Calculated properties

With r2SCAN, we obtain for In₃AlP₃As in R3m (remark: without LO-TO splitting) a top optical phonon of 389 cm-1.
With r2SCAN, we obtain for Ga3NAs2 in I-4m2 (+1.5% biaxial strain in the (001) plane) (remark: without LO-TO splitting) a top optical phonon of 437 cm-1.
With r2SCAN, we obtain for AlRuO4 in P21/c (remark: without LO-TO splitting) a top optical phonon of 798 cm-1.
With SevenNet-0 (machine-learned potential), we obtain for Sr2IrGe in R3m (remark: without LO-TO splitting) a top optical phonon of 212 cm-1.
With SevenNet-0+D3(BJ) (machine-learned potential), we obtain for YTeH in P6̄m2 (remark: without LO-TO splitting) a top optical phonon of 943 cm-1.
Calculations on Ag2PbI4 in C2/m with PET-MAD-S 1.6 (machine-learned potential) (remark: without LO-TO splitting) yield a top optical phonon of 121 cm-1.
With r2SCAN, we obtain for ordered Sc₀.₁₂₅Al₀.₈₇₅N in Cm (remark: without LO-TO splitting) a top optical phonon of 765 cm-1.
With PET-OMat-S (machine-learned potential), we obtain for intermetallic PdNi₅ in P6̄m2 (remark: without LO-TO splitting) a top optical phonon of 284 cm-1.
Calculations on AgGe₂AsSe₆ in C2/c with r2SCAN+rVV10 (remark: without LO-TO splitting) yield a top optical phonon of 285 cm-1.
Calculations on titanium tin oxide (Ti₃SnO₈) in P2/m with B3LYP (remark: without LO-TO splitting) yield a top optical phonon of 779 cm-1.
With PET-MAD-S 1.6 (machine-learned potential), we obtain for intermetallic Mg₂La₂Pd in I4/mmm (-1.5% biaxial strain in the (001) plane) (remark: without LO-TO splitting) a top optical phonon of 223 cm-1.
Calculations on rock-salt cadmium(II) oxide (+1.5% uniaxial strain along [001]) with PET-OMAD-S (machine-learned potential) (remark: without LO-TO splitting) yield a top optical phonon of 276 cm-1. In the lab, unstrained CdO (rocksalt, Fm-3m) shows a highest zone-centre phonon of 262 cm⁻¹ (infrared measurements).